At the PBEsol level, Ga4NP3 (space group P3m1) (remark: without LO-TO splitting) shows a highest phonon wavenumber at q = 0 (without LO–TO splitting) of 578 1/cm.
At the r2SCAN level, Li2Sr6Cr2ON8 (space group P-1) (remark: without LO-TO splitting) shows a highest phonon wavenumber at q = 0 (without LO–TO splitting) of 860 1/cm.
At the PBEsol level, Ag2Cu2TiSe4 (space group I-42m) (fixed Ag2Cu2TiS4 cell) (remark: without LO-TO splitting) shows a highest phonon wavenumber at q = 0 (without LO–TO splitting) of 369 1/cm.
At the r2SCAN+U level, Ce2NCl3 (space group Ibam) (remark: without LO-TO splitting) shows a highest phonon wavenumber at q = 0 (without LO–TO splitting) of 565 1/cm.
At the HISS level, Sc3Pd2Zn (space group P4/mmm) (remark: without LO-TO splitting) shows a highest phonon wavenumber at q = 0 (without LO–TO splitting) of 278 1/cm.
At the HSE06 level, Heusler NbCo2Al (space group Fm-3m) (+1.6% biaxial strain in the (001) plane, other dimensions held) (remark: without LO-TO splitting) shows a highest phonon wavenumber at q = 0 (without LO–TO splitting) of 305 1/cm.
According to SevenNet-l3i5 (machine-learned potential), Sn2Ge2Si3 (space group R3m) (remark: without LO-TO splitting) has a highest phonon wavenumber at q = 0 (without LO–TO splitting) of 408 1/cm.
At the revPBE+D3 level, ZnCo2O4 (space group Fd-3m) (remark: without LO-TO splitting) shows a highest phonon wavenumber at q = 0 (without LO–TO splitting) of 692 1/cm. Experiment gives ZnCo2O4 (spinel, Fd-3m) a highest zone-centre phonon of 686.31 cm⁻¹ (A1g, Raman-active modes only, cation-disordered electrodeposited film).
At the PBEsol level, Mn2CoAl (space group F-43m) (+3% (110) biaxial strain) (remark: doubtful; without LO-TO splitting) shows a highest phonon wavenumber at q = 0 (without LO–TO splitting) of 376 1/cm.
At the LDA level, β-MnS (space group F-43m) (remark: without LO-TO splitting) shows a highest phonon wavenumber at q = 0 (without LO–TO splitting) of 464 1/cm. Experimentally, MnS (rock salt, Fm-3m) has a highest zone-centre phonon of 185 cm⁻¹ (infrared reflectance).
At the r2SCAN level, YRu2P2 (space group I4/mmm) (remark: without LO-TO splitting) shows a highest phonon wavenumber at q = 0 (without LO–TO splitting) of 414 1/cm.
At the PBEsol level, ZnCdSn3O8 (space group Cm) (under uniaxial strain of +1% in the [010] direction) (remark: without LO-TO splitting) shows a highest phonon wavenumber at q = 0 (without LO–TO splitting) of 645 1/cm.
According to PET-OMat-S (machine-learned potential), Y2Sc3In2N7 (space group R3m) (-3% (0001) biaxial strain) (remark: without LO-TO splitting) has a highest phonon wavenumber at q = 0 (without LO–TO splitting) of 627 1/cm.
At the PET-OMAD-S (machine-learned potential) level, ordered GaP0.8Sb0.2 (space group I-4m2) (fixed In5P4Sb cell) (remark: without LO-TO splitting) shows a highest phonon wavenumber at q = 0 (without LO–TO splitting) of 285 1/cm.
At the SevenNet-0 (machine-learned potential) level, CoVS3 (space group P21/m) (remark: without LO-TO splitting) shows a highest phonon wavenumber at q = 0 (without LO–TO splitting) of 363 1/cm.
At the PBEsol level, HgZnCdSe3 (space group Cc) (under uniaxial strain of +2% in the [010] direction) (remark: without LO-TO splitting) shows a highest phonon wavenumber at q = 0 (without LO–TO splitting) of 207 1/cm.
At the r2SCAN level, InAsO3 (space group R3m) (remark: without LO-TO splitting) shows a highest phonon wavenumber at q = 0 (without LO–TO splitting) of 759 1/cm.
At the r2SCAN+rVV10 level, Rb2NaSbSeS3 (space group Cm) (remark: without LO-TO splitting) shows a highest phonon wavenumber at q = 0 (without LO–TO splitting) of 365 1/cm.
At the r2SCAN level, Ir5Al4Ge (space group P4/mmm) (under uniaxial strain of +1% in the [110] direction) (remark: doubtful: the k-mesh, or the interpolation on it, may be too coarse; without LO-TO splitting) shows a highest phonon wavenumber at q = 0 (without LO–TO splitting) of 439 1/cm.
At the SevenNet-0 (machine-learned potential) level, TaRu5Si4 (space group P4/mmm) (-0.75% biaxial strain in the (110) plane) (remark: without LO-TO splitting) shows a highest phonon wavenumber at q = 0 (without LO–TO splitting) of 358 1/cm.
According to PBEsol, Ta3W3Mo (space group R3m) (remark: without LO-TO splitting) has a highest phonon wavenumber at q = 0 (without LO–TO splitting) of 224 1/cm.
At the r2SCAN level, In2GaPAs2 (space group Imm2) (remark: without LO-TO splitting) shows a highest phonon wavenumber at q = 0 (without LO–TO splitting) of 324 1/cm.
According to PBEsol, scheelite-type YAsO4 (remark: without LO-TO splitting) has a highest phonon wavenumber at q = 0 (without LO–TO splitting) of 801 1/cm. In experiments on YAsO4 (I41/amd), the highest zone-centre phonon is 896 cm⁻¹ (Raman).
At the PBEsol level, MgAg2TiSe4 (space group I-4) (remark: without LO-TO splitting) shows a highest phonon wavenumber at q = 0 (without LO–TO splitting) of 318 1/cm.
At the HSE06 level, Pb2TiPoO6 (space group C2/m) (remark: without LO-TO splitting) shows a highest phonon wavenumber at q = 0 (without LO–TO splitting) of 730 1/cm.
According to PBEsol, Pt4NiCd (space group P4/mmm) (remark: without LO-TO splitting) has a highest phonon wavenumber at q = 0 (without LO–TO splitting) of 247 1/cm.
According to PBEsol, SiSn (space group F-43m) (+0.75% biaxial strain in the (111) plane) (remark: without LO-TO splitting) has a highest phonon wavenumber at q = 0 (without LO–TO splitting) of 342 1/cm.
According to PBEsol, HfTa3Rh4 (space group Cm) (remark: without LO-TO splitting) has a highest phonon wavenumber at q = 0 (without LO–TO splitting) of 211 1/cm.
According to MACE-MPA-0 (machine-learned potential), TiNbAl4 (space group F-43m) (remark: without LO-TO splitting) has a highest phonon wavenumber at q = 0 (without LO–TO splitting) of 526 1/cm.
At the HSE06 level, SrNiMnZn (space group R3m) (remark: without LO-TO splitting) shows a highest phonon wavenumber at q = 0 (without LO–TO splitting) of 216 1/cm.
According to PBEsol, ordered Mg0.25Zn0.75O (space group Cmmm) (remark: without LO-TO splitting) has a highest phonon wavenumber at q = 0 (without LO–TO splitting) of 521 1/cm.
According to PBEsol, Au2Cu (space group I4/mmm) (remark: without LO-TO splitting) has a highest phonon wavenumber at q = 0 (without LO–TO splitting) of 201 1/cm.